Computed values

[DFT-r2SCAN] CsRbO (space group R3m): ion-clamped dielectric constant (r²SCAN) = 3.74
[DFT-r2SCAN] Ag₂PdCl₆ (space group R-3): ion-clamped dielectric constant (r²SCAN) = 6.58
[DFT-r2SCAN] Na₂Si₃O₇ (space group C2/c): ion-clamped dielectric constant (r²SCAN) = 2.71
[DFT-r2SCAN] KBaNbO₄ (space group P4/nmm): ion-clamped dielectric constant (r²SCAN) = 4.10
[DFT-r2SCAN] Rb2GeS3 (space group C2/m): ion-clamped dielectric constant (r²SCAN) = 3.47
[DFT-r2SCAN] CaPb₂TeO₆ (space group R-3): ion-clamped dielectric constant (r²SCAN) = 4.84
[DFT-r2SCAN] anti-CdCl2-type Cs₂O (space group R-3m): ion-clamped dielectric constant (r²SCAN) = 4.04
[DFT-r2SCAN] BaNbO₂N (space group P4mm): ion-clamped dielectric constant (r²SCAN) = 5.36
[DFT-r2SCAN] RhNbO₄ (space group P2₁): ion-clamped dielectric constant (r²SCAN) = 8.81
[DFT-r2SCAN] MgCl₂·6H₂O (space group C2/m): ion-clamped dielectric constant (r²SCAN) = 2.33
[DFT-r2SCAN] KReO₄ (space group I4₁/a): ion-clamped dielectric constant (r²SCAN) = 2.72
[DFT-r2SCAN] antifluorite K₂O (space group Fm-3m): ion-clamped dielectric constant (r²SCAN) = 2.93
[DFT-r2SCAN] Sr₂InTaO₆ (space group I4/m): ion-clamped dielectric constant (r²SCAN) = 4.11
[DFT-r2SCAN] high-temperature clinoenstatite (MgSiO₃) (space group C2/c): ion-clamped dielectric constant (r²SCAN) = 2.68 [experimental value: MgSiO3 (Pbca): electronic permittivity = 2.76 (along a, 60 K, polarised infrared reflectance)]
[DFT-r2SCAN] ThAg₂P₂ (space group P-3m1): ion-clamped dielectric constant (r²SCAN) = 14.60
[DFT-r2SCAN] wurtzite-stannite Cu₂CdGeS₄ (space group Pmn2₁): ion-clamped dielectric constant (r²SCAN) = 7.81
[DFT-r2SCAN] ZnHf(BO₃)₂ (space group R-3): ion-clamped dielectric constant (r²SCAN) = 3.61
[DFT-r2SCAN] Li₂CdGeSe₄ (space group I-4): ion-clamped dielectric constant (r²SCAN) = 5.32
[DFT-r2SCAN] RbBaCuC₄ (space group I4mm): ion-clamped dielectric constant (r²SCAN) = 3.38
[DFT-r2SCAN] RbCaAs (space group P4/nmm): ion-clamped dielectric constant (r²SCAN) = 5.21
[DFT-r2SCAN] CsAgCl2 (space group Cmcm): ion-clamped dielectric constant (r²SCAN) = 3.18
[DFT-r2SCAN] Sr2PbWO6 (space group P21/c): ion-clamped dielectric constant (r²SCAN) = 5.29
[DFT-r2SCAN] antiperovskite Li₃OBr (space group Pm-3m): ion-clamped dielectric constant (r²SCAN) = 3.35
[DFT-r2SCAN] Te₂SO₇ (space group Pmn2₁): ion-clamped dielectric constant (r²SCAN) = 3.84
[DFT-r2SCAN] AgInI₄ (space group I-4): ion-clamped dielectric constant (r²SCAN) = 4.03
[DFT-r2SCAN] Cd2Sb2O7 (space group Fd-3m): ion-clamped dielectric constant (r²SCAN) = 4.20
[DFT-r2SCAN] ThNBr (space group P4/nmm): ion-clamped dielectric constant (r²SCAN) = 5.71
[DFT-r2SCAN] MgCd2P2 (space group P-3m1): ion-clamped dielectric constant (r²SCAN) = 11.92
[DFT-r2SCAN] CsCdBr₃ (space group Imma): ion-clamped dielectric constant (r²SCAN) = 3.76
[DFT-r2SCAN] KTaI3Cl3 (space group R3m): ion-clamped dielectric constant (r²SCAN) = 4.01
[DFT-r2SCAN] Li2CaSiO4 (space group Pmc21): ion-clamped dielectric constant (r²SCAN) = 2.85
[DFT-r2SCAN] LiBaP₇ (space group R3m): ion-clamped dielectric constant (r²SCAN) = 5.38